DFT results

Task: estimate the r2SCAN result for Ca1 Pd4 Sn2 Sr1 (space group P-6m2, No. 187).
Answer: reflectance (450 nm) 32 %, reflectance (550 nm) 45 %, reflectance (633 nm) 57 % and reflectance (650 nm) 59 %

Task: estimate the r2SCAN result for Ag2 I4 Te1 (space group I4/m, No. 87) (biaxially strained by +1.6% in the (100) plane).
Answer: theoretical smallest direct gap 1.768 eV

Q: What does r2SCAN give for Ti in place of Ni at the interface of NiSi(010) on Si(001) (1.69×10¹⁴ per cm²) (remark: another sort of site lies lower; an idealized interface; this method failed its lab check)?
A: The energy relative to the main interface site (as an interstitial, in the interior of Si) is 2.19 eV, the energy relative to the main interface site (in place of Ni, in the second atomic layer of NiSi) is 0.00 eV, the energy relative to the main interface site (in place of Si, in the third atomic layer of NiSi) is -0.08 eV, the energy relative to the main interface site (in place of Ni, in the third atomic layer of NiSi) is 0.89 eV, the energy relative to the main interface site (in place of Ni, in the interior of NiSi) is 1.03 eV and the energy relative to the main interface site (in place of Si, in the interior of NiSi) is 0.62 eV.

Q: What does r2SCAN give for orthorhombic langbeinite-type thallium cadmium sulfate?
A: The volume is 14.7 Å³/atom.
Experiment gives it a volume of 14.63 Å³/atom (85 K, diffraction).

Q: What does HSE06 give for Ba1 Be2 F8 Mn1 (space group C2/m, No. 12)?
A: The sizes of the largest moments within atomic spheres (Mn) is 4.22 μB.

Q: What does r2SCAN+rVV10 give for CH3NH3AsO2·H2O (space group P21)?
A: The energy above hull is 66 meV/atom, the cohesive energy is 3.76 eV/atom and the density is 2.03 g/cm³.

Task: estimate the MS1 result for TiNi2Ga (space group P4/mmm).
Answer: volume 12.6 Å³/atom
When TiNi2Ga (Fm-3m) is measured, the volume is 12.71 Å³/atom (diffraction).

Task: estimate the r2SCAN result for Ni3InAs (space group Pmmn).
Answer: plasma frequency 4.22 eV, rms Fermi velocity 4.35 ×10⁵ m/s, resistivity times mean free path 12.8 ×10⁻¹⁶ Ω m², lowest plasma frequency 2.79 eV, highest plasma frequency 5.50 eV and resistivity times mean free path along best axis 8.07 ×10⁻¹⁶ Ω m²

Task: estimate the r2SCAN result for a Ni5 Pd2(010) slab (space group Ibam, No. 72).
Answer: work function 4.68 eV

Q: What does r2SCAN+rVV10 give for Fm-3m SrF2(111) on Fm-3m Rb2Te(111)?
A: The work of separation is 0.19 J/m², the shortest distance across is 2.79 Å and the interface dipole is 0.48 eV.

Q: What does r2SCAN+U+rVV10 give for K2WBr4Cl2 (space group C2/m)?
A: The band centre from the valence band top (filled shells, Cl 3p) is -2.77 eV.

Task: estimate the r2SCAN result for Au1 Mg3 Zn1 (space group Imma, No. 74).
Answer: mean Bader charge (Mg) 1.48 e, mean Bader charge (Au) -2.59 e and mean Bader charge (Zn) -1.84 e

Task: estimate the SOGGA result for a (100)-cut slab of Mn1 Sc1 Si1 (ca. 8 Å thick, in the ordered crystal's own setting).
Answer: work function 3.87 eV

Q: What does r2SCAN give for C1 N1 Ti4 (space group Imma, No. 74)?
A: The shear modulus is 58 GPa and the Young's modulus is 154 GPa.

Task: estimate the HSE06 result for Al1 H2 Na3 O9 P2 (space group C2/m, No. 12).
Answer: theoretical least direct gap 6.48 eV

Q: What does PBEsol give for La1 O6 Sb1 Zr1 (space group P312, No. 149)?
A: The lowest optical phonon at the zone centre (negative if imaginary) is 90.54 cm⁻¹, the mean electronic relative permittivity is 4.268, the long-wavelength refractive index (mean over directions) is 2.066 and the birefringence (extraordinary less ordinary index) is -0.158.

Q: What does r2SCAN+rVV10 give for Th2TlH4 (space group I4/mcm)?
A: The shear modulus is 62 GPa and the Young's modulus is 155 GPa.

Q: What does r2SCAN give for Cs2SiH6 (space group Fm-3m)?
A: The electronic permittivity by r2SCAN is 2.94.

Task: estimate the PBEsol result for a Mo1 Nb2 V1(110) slab (space group F-43m, No. 216) (6.7 Å thick film).
Answer: theoretical band gap 0.00 eV

Task: estimate the r2SCAN result for Sc3Pd7 (space group C2/m).
Answer: states at the Fermi level 0.35 per eV per atom

Task: estimate the r2SCAN result for the (210) surface of CsCuGeSe3 (space group P4212).
Answer: surface energy 0.18 J/m2

Task: estimate the r2SCAN result for Al10 Mg1 O16 (space group R3m, No. 160).
Answer: highest phonon frequency 927 cm-1, highest longitudinal phonon frequency at gamma 927 cm-1, mean phonon frequency 493 cm-1, Debye temperature of the mean phonon frequency 945 K, widest phonon gap 0 cm-1 and zero point energy 91.6 meV/atom

Q: What does HSE12 give for Co1 Ir1 Mo2 Rh2 Ta2 (space group Pmmm, No. 47) ((2+2) SL)?
A: The theoretical band gap is 0.00 eV.

Task: estimate the r2SCAN+rVV10 result for C<sub>17</sub>H<sub>17</sub>BrO<sub>5</sub> (space group P2<sub>1</sub>, No. 4).
Answer: formation energy -0.27 eV/atom